Computed values

Compound & Symmetry & System & Method & Remark & Result & expt. \\
\hline
MgCdTe2 & P-4m2 & - & GGA-PBEsol & - & lowest optical phonon at the zone centre (negative if imaginary) 42.56 cm⁻¹; mean electronic relative permittivity 6.975; mean lattice thermal conductivity at 300 K 5.043 W/(m K); lattice thermal conductivity across the c axis at 300 K 5.234 W/(m K); lattice thermal conductivity along the c axis at 300 K 4.661 W/(m K); mean lattice thermal conductivity at 300 K with a single isotope of each element 5.140 W/(m K) & - \\
K$_{2}$MnCl$_{6}$ & Fm$\bar{3}$m, cubic & double counting: following, kelvin: 600 & PBEsol+DMFT at 600 K, paramagnetic & - & gap of the paramagnet by DMFT 1.9 eV; paramagnet's largest lasting local moment along one axis by DMFT 3.2 μB & - \\
NiPtTe$_{2}$ & R3m, rhombohedral & - & r²SCAN+rVV10 & - & density 9.42 g/cm³; energy above competing phases 133 meV/atom; cohesive energy 4.20 eV/atom; states at Fermi level 0.59 per eV per atom & - \\
Hf$_{2}$MoGe$_{2}$ & P4/mbm, tetragonal & - & r2SCAN meta-GGA & - & density 11.45 g/cm³; cohesive energy 5.89 eV/atom; states at Fermi level 0.27 per eV per atom & - \\
zinc-blende ZnS & - & - & r2SCAN meta-GGA & - & hole mass (harmonic mean over directions) 0.399 m_e & hole mass = 0.59 m_e (zincblende, 300 K) \\
Pb$_{3}$SnO$_{4}$ & Pm, monoclinic & 2D sheet, 1L & rev-vdW-DF2 & - & cleavage energy 0.3 J/m² & - \\
TiMoGe & P3m1 & - & PET-OMat-S (machine-learned potential) & - & shear modulus (Hill average) 27.46 GPa; Young's modulus (Hill average) 76.56 GPa; elastic constant C11 172.1 GPa; elastic constant C12 87.76 GPa; elastic constant C13 89.75 GPa; elastic constant C33 211.3 GPa & - \\
SrRuO$_{4}$ & Cmc2$_{1}$, orthorhombic & - & r2SCAN meta-GGA & - & largest atomic moment 0.79 μB; magnetisation 0.00 T; lead of parallel spins over the best other order -65.3 meV per magnetic atom & - \\
CaLu$_{2}$Se$_{4}$ & I4$_{1}$/amd, tetragonal & - & r²SCAN+rVV10 & - & volume 26 Å³ per atom & - \\
CsCu3Se2 & P-3m1 & - & r2SCAN meta-GGA & - & static dielectric constant 7 & - \\
BaPd$_{2}$Bi$_{2}$ & P4/mmm, tetragonal & - & PET-OMat-S (machine-learned potential) & - & lowest optical phonon at the zone centre (negative if imaginary) 11.76 cm⁻¹ & - \\
NiAl$_{2}$ & Fm$\bar{3}$m, cubic & - & GGA-PBEsol & - & phonon-limited resistivity at 300 K 5 μΩ cm & - \\
Li$_{3}$Al$_{2}$Nb$_{3}$O$_{12}$ & R$\bar{3}$, rhombohedral & - & HSE06 hybrid DFT & - & computed least direct gap 3.25 eV & - \\
Ru$_{3}$Rh & P$\bar{6}$m2, hexagonal & - & PET-OMat-S (machine-learned potential) & - & lowest optical phonon at the zone centre (negative if imaginary) 121.9 cm⁻¹ & - \\
Sr7Tl6Br2 & I4/mmm & - & r²SCAN+rVV10 & - & energy above competing phases 39 meV/atom & - \\
MgGeN$_{2}$ & P3m1, trigonal & -1.5% (0001) biaxial strain & GGA-PBEsol & doubtful & hole mass (harmonic mean over directions) 0.494 m_e & - \\
CsRb4F5 & C2/m & - & r²SCAN+rVV10 & - & density 4.17 g/cm³; energy above competing phases 4 meV/atom; cohesive energy 3.77 eV/atom & - \\
ScAl$_{2}$N$_{3}$ & P3m1, trigonal & uniaxial strain ∥ [0001]: +2% & GGA-PBEsol & - & mean transverse strain -0.397 % & - \\
ThCr2Si2-type SrCo$_{2}$Si$_{2}$ & - & - & GGA-PBEsol & - & density 5.46 g/cm³; states at Fermi level 0.38 per eV per atom & - \\
SrAg$_{2}$Sn$_{2}$ & I4/mmm, tetragonal & - & DFT-LDA & - & density of states within about 0.2 eV of the Fermi level 0.315 states/eV per atom & - \\
Al2SeS & P-6m2 & - & HSE06@PBE & - & computed widest gap near the Fermi level 1.906 eV; computed gap between filled and empty levels 1.906 eV & - \\
Au$_{2}$Bi & Fd$\bar{3}$m, cubic & under 2 GPa & GGA-PBEsol & - & Poisson's ratio (Hill average) 0.391; longitudinal speed of sound in a polycrystal 3.289 km/s; transverse speed of sound in a polycrystal 1.391 km/s; elastic Debye temperature 171.0 K & Au2Bi (cubic Laves phase, Fd-3m) at ambient pressure: Debye temperature = 153 K (single crystal, calorimetric, low-temperature heat capacity) \\
HfTiSi4 & F222 & - & GGA-PBEsol & - & density of states within about 0.2 eV of the Fermi level 0.338 states/eV per atom; shear modulus (Hill average) 110.6 GPa; Young's modulus (Hill average) 265.6 GPa; Drude plasma energy (mean over directions) 5.388 eV; resistivity times mean free path, ρλ (mean over directions) 12.18 10⁻¹⁶ Ω m²; Poisson's ratio (Hill average) 0.201 & - \\
K$_{2}$MgCl$_{2}$F$_{2}$ & I4/mmm, tetragonal & - & r2SCAN meta-GGA & - & volume 19 Å³ per atom & - \\
RbMgSb & P$\bar{6}$m2, hexagonal & - & HSEsol & - & magnetic moment 0.0 μB per atom & - \\
RuNiAl$_{4}$ & R$\bar{3}$m, rhombohedral & ruthenium-site cobalt, on 1 of 4 sublattice sites & GGA-PBE & doubtful: it includes the strain energy of another functional's geometry & substitution energy 0.2 eV & - \\
Ba$_{2}$LuSbO$_{6}$ & Fm$\bar{3}$m, cubic & - & r2SCAN meta-GGA & - & density 7.57 g/cm³; energy above competing phases -120 meV/atom; cohesive energy 5.75 eV/atom & - \\
NH$_{4}$ClO$_{3}$ & R3m, rhombohedral & - & HSE06 hybrid DFT & - & computed least direct gap 7.05 eV & - \\
InAlSe2 & I4/mcm & - & r²SCAN+rVV10 & - & formation energy -0.8 eV per atom & - \\
Ta$_{3}$AlC & Pm$\bar{3}$m, cubic & - & SevenNet-l3i5 (machine-learned potential) & - & lowest optical phonon at the zone centre (negative if imaginary) 84.22 cm⁻¹ & - \\
RbLiSn2Te3 & R3m & - & r²SCAN+rVV10 & - & lowest optical vibration at Γ 43 cm⁻¹; highest vibration at Γ, with the longitudinal shift 350 cm⁻¹ & - \\
Cu3Au-type ZrIr$_{3}$ & - & +3% (001) biaxial strain & r2SCAN meta-GGA & - & density of states within about 0.2 eV of the Fermi level 0.662 states/eV per atom; mean Fermi velocity 5.274 10⁵ m/s; energy relative to the unstrained cell 35.69 meV/atom; mean in-plane stress, positive in tension 12.02 GPa & - \\